{"compound": "La₂Pt₄SnSb₃", "space_group": "P4̄m2", "method": "r2SCAN", "energy above the convex hull [meV/atom]": 34, "cohesive energy [eV atom⁻¹]": 5.14, "density of states at the Fermi level [per eV per atom]": 0.43, "bare Sommerfeld coefficient [mJ/(mol K²)]": 10.1, "mass per unit volume [g/cm³]": 11.2, "formation energy per atom including spin-orbit coupling [eV atom⁻¹]": -0.961}
{"compound": "NbV₂Ge₆", "space_group": "C222", "system": "(010) plane strained biaxially by -2.25%", "method": "PBEsol+DMFT", "electronic specific heat coefficient [mJ/(mol K²)]": 17.955}
{"compound": "NaCl-type ScS", "method": "PBEsol with the coupling to phonons", "electronic specific heat coefficient γ [mJ/(mol K²)]": 4.05, "measured": "Sommerfeld coefficient 5.16 mJ/(mol K²) (below 9 K, from the specific heat, on a polycrystal)"}
{"compound": "Co₂Cu₃In₅", "space_group": "P3m1", "system": "at 12 GPa", "method": "PBEsol+DMFT", "electronic specific heat coefficient [mJ/(mol K²)]": 35.42}
{"compound": "CrCoB", "space_group": "Fmmm", "method": "r2SCAN", "energy above the convex hull [meV/atom]": 106, "cohesive energy [eV atom⁻¹]": 4.98, "density of states at the Fermi level [per eV per atom]": 0.46, "bare Sommerfeld coefficient [mJ/(mol K²)]": 3.24, "mass per unit volume [g/cm³]": 7.36}
{"compound": "Ba₂SiAsP", "space_group": "Pmmn", "method": "r2SCAN+rVV10", "energy above the convex hull [meV/atom]": 129, "cohesive energy [eV atom⁻¹]": 4.17, "density of states at the Fermi level [per eV per atom]": 0.22, "bare Sommerfeld coefficient [mJ/(mol K²)]": 2.65, "mass per unit volume [g/cm³]": 4.58}
{"compound": "RhCo₂", "space_group": "P4/nmm", "system": "(001) slab, 10.4 Å thick film", "method": "PBEsol+DMFT", "electronic specific heat coefficient [mJ/(mol K²)]": 43.65}
{"compound": "YIrGa", "space_group": "Pnma", "method": "r2SCAN", "energy above the convex hull [meV/atom]": 10, "cohesive energy [eV atom⁻¹]": 5.63, "density of states at the Fermi level [per eV per atom]": 0.67, "bare Sommerfeld coefficient [mJ/(mol K²)]": 4.74, "mass per unit volume [g/cm³]": 10.24, "formation energy per atom including spin-orbit coupling [eV atom⁻¹]": -0.924}
{"compound": "Ni₃Sb", "space_group": "P6₃/mmc", "method": "PBEsol+DMFT", "electronic specific heat coefficient [mJ/(mol K²)]": 11.900}
{"compound": "PtCoSi", "space_group": "P4/nmm", "method": "PBEsol+DMFT", "electronic specific heat coefficient [mJ/(mol K²)]": 7.560}
{"compound": "Ti₂CrCoPt₂Al₂", "space_group": "Pmmm", "system": "ε_[100] = +0.75%, uniaxial", "method": "PBEsol+DMFT", "electronic specific heat coefficient [mJ/(mol K²)]": 14.536}
{"compound": "Ba4OF6", "space_group": "P42/nmc", "method": "r2SCAN", "heat capacity at 50 K and constant volume [J/(mol K)]": 74, "heat capacity at 100 K and constant volume [J/(mol K)]": 164, "heat capacity at 200 K and constant volume [J/(mol K)]": 234, "heat capacity at 298 K and constant volume [J/(mol K)]": 255, "heat capacity at 600 K and constant volume [J/(mol K)]": 270, "heat capacity at 1000 K and constant volume [J/(mol K)]": 273}
{"compound": "Y₅Ag₂Ga₂", "space_group": "Cmce", "method": "r2SCAN", "energy above the convex hull [meV/atom]": 52, "cohesive energy [eV atom⁻¹]": 4.01, "density of states at the Fermi level [per eV per atom]": 0.74, "bare Sommerfeld coefficient [mJ/(mol K²)]": 15.66, "mass per unit volume [g/cm³]": 5.80}
{"compound": "Mn₂FeWO₆", "space_group": "P1", "method": "r2SCAN+U", "vibrational entropy at 50 K [J/(mol K)]": 15, "vibrational entropy at 100 K [J/(mol K)]": 55, "vibrational entropy at 200 K [J/(mol K)]": 141, "vibrational entropy at 298 K [J/(mol K)]": 213, "vibrational entropy at 600 K [J/(mol K)]": 366, "vibrational entropy at 1000 K [J/(mol K)]": 488}
{"compound": "Sr2Ir", "space_group": "Fm-3m", "method": "PET-OMAD-S (machine-learned potential)", "minimum optical phonon frequency ω_min at the Γ point (imaginary modes negative) [cm⁻¹]": 104.7, "average linear thermal expansion coefficient at 300 K [10⁻⁶/K]": 16.02, "Grüneisen parameter at 300 K": 1.544, "isobaric heat capacity at 300 K [J/(mol K)]": 75.09, "entropy (298.15 K) [J/(mol K)]": 141.96}
{"compound": "Y₃RhPt₂Zn₂In", "space_group": "Amm2", "method": "r2SCAN", "energy above the convex hull [meV/atom]": 20, "cohesive energy [eV atom⁻¹]": 4.79, "density of states at the Fermi level [per eV per atom]": 0.73, "bare Sommerfeld coefficient [mJ/(mol K²)]": 15.48, "mass per unit volume [g/cm³]": 9.25, "formation energy per atom including spin-orbit coupling [eV atom⁻¹]": -0.946}
{"compound": "BaTiH4", "space_group": "R-3m", "method": "PBEsol+DMFT", "electronic specific heat coefficient [mJ/(mol K²)]": 11.142}
{"compound": "Ta₂MnSi₃", "space_group": "P6₃/mmc", "method": "r2SCAN", "energy above the convex hull [meV/atom]": 68, "cohesive energy [eV atom⁻¹]": 5.98, "density of states at the Fermi level [per eV per atom]": 0.36, "bare Sommerfeld coefficient [mJ/(mol K²)]": 5.04, "mass per unit volume [g/cm³]": 10.48, "formation energy per atom including spin-orbit coupling [eV atom⁻¹]": -0.451}
{"compound": "LiV2Se4", "space_group": "C2/m", "method": "r2SCAN", "energy above the convex hull [meV/atom]": 28, "cohesive energy [eV atom⁻¹]": 4.02, "density of states at the Fermi level [per eV per atom]": 0.41, "bare Sommerfeld coefficient [mJ/(mol K²)]": 6.79, "mass per unit volume [g/cm³]": 4.97}
{"compound": "VPt", "space_group": "P4/nmm", "method": "PBEsol+DMFT", "electronic specific heat coefficient [mJ/(mol K²)]": 4.760}
{"compound": "amorphous Ge27Se45Te28", "method": "r2SCAN+rVV10", "remark": "a learned potential made the glass", "phonon entropy Sph (T = 300 K) [k_B per atom]": 5.17, "ZPVE [meV/atom]": 25.4}
{"compound": "amorphous Ni-B-P-Si (15 at.% B, 11 at.% P and 8 at.% Si, balance Ni)", "method": "r2SCAN", "remark": "a learned potential made the glass", "density of states at the Fermi level [per eV per atom]": 0.45, "Sommerfeld constant from the bare density of states [×10⁻⁴ k_B/K per atom]": 1.3}
{"compound": "Ni4Ir3", "space_group": "I4/mmm", "method": "r2SCAN", "energy above the convex hull [meV/atom]": 76, "cohesive energy [eV atom⁻¹]": 5.65, "density of states at the Fermi level [per eV per atom]": 1.11, "bare Sommerfeld coefficient [mJ/(mol K²)]": 18.27, "mass per unit volume [g/cm³]": 15.59, "formation energy per atom including spin-orbit coupling [eV atom⁻¹]": 0.049}
{"compound": "Ni₃Zn", "space_group": "Pm3̄m", "system": "lattice parameters set to Ni₃Al values", "method": "PBEsol+DMFT", "electronic specific heat coefficient [mJ/(mol K²)]": 34.988}
{"compound": "Pa₂NiBi₄", "space_group": "P4̄m2", "method": "r2SCAN+rVV10", "energy above the convex hull [meV/atom]": 0.0, "cohesive energy [eV atom⁻¹]": 4.46, "density of states at the Fermi level [per eV per atom]": 0.95, "bare Sommerfeld coefficient [mJ/(mol K²)]": 15.61, "mass per unit volume [g/cm³]": 12.23, "formation energy per atom including spin-orbit coupling [eV atom⁻¹]": -0.340}
{"compound": "Hg2GaCl", "space_group": "P21/m", "method": "r2SCAN+rVV10", "energy above the convex hull [meV/atom]": 111, "cohesive energy [eV atom⁻¹]": 1.82, "density of states at the Fermi level [per eV per atom]": 0.11, "bare Sommerfeld coefficient [mJ/(mol K²)]": 1.08, "mass per unit volume [g/cm³]": 8.36, "formation energy per atom including spin-orbit coupling [eV atom⁻¹]": -0.352}
{"compound": "half-Heusler LiCdP", "space_group": "F4̄3m", "method": "PBEsol", "minimum optical phonon frequency ω_min at the Γ point (imaginary modes negative) [cm⁻¹]": 211.8, "average linear thermal expansion coefficient at 300 K [10⁻⁶/K]": 15.11, "Grüneisen parameter at 300 K": 1.347, "isobaric heat capacity at 300 K [J/(mol K)]": 68.88, "entropy (298.15 K) [J/(mol K)]": 88.05}
{"compound": "TiPdAg", "space_group": "I4mm", "method": "r2SCAN", "energy above the convex hull [meV/atom]": 31, "cohesive energy [eV atom⁻¹]": 4.22, "density of states at the Fermi level [per eV per atom]": 0.51, "bare Sommerfeld coefficient [mJ/(mol K²)]": 3.63, "mass per unit volume [g/cm³]": 9.08}
{"compound": "Ca₄Ni", "space_group": "Pm3̄m", "method": "PBEsol+DMFT", "electronic specific heat coefficient [mJ/(mol K²)]": 8.785}
{"compound": "Hf₂TaAu", "space_group": "P4/mmm", "method": "r2SCAN", "energy above the convex hull [meV/atom]": 95, "cohesive energy [eV atom⁻¹]": 6.28, "density of states at the Fermi level [per eV per atom]": 0.81, "bare Sommerfeld coefficient [mJ/(mol K²)]": 7.64, "mass per unit volume [g/cm³]": 15.53, "formation energy per atom including spin-orbit coupling [eV atom⁻¹]": -0.269}
{"compound": "CsBeCrSe₃", "space_group": "Cmcm", "method": "r2SCAN+rVV10", "heat capacity at 50 K and constant volume [J/(mol K)]": 48.6, "heat capacity at 100 K and constant volume [J/(mol K)]": 91.2, "heat capacity at 200 K and constant volume [J/(mol K)]": 124.2, "heat capacity at 298 K and constant volume [J/(mol K)]": 136.2, "heat capacity at 600 K and constant volume [J/(mol K)]": 145.8, "heat capacity at 1000 K and constant volume [J/(mol K)]": 148.2}
{"compound": "V3Rh4Ga", "space_group": "P21", "method": "r2SCAN", "energy above the convex hull [meV/atom]": 31, "cohesive energy [eV atom⁻¹]": 5.33, "density of states at the Fermi level [per eV per atom]": 0.47, "bare Sommerfeld coefficient [mJ/(mol K²)]": 8.88, "mass per unit volume [g/cm³]": 9.68}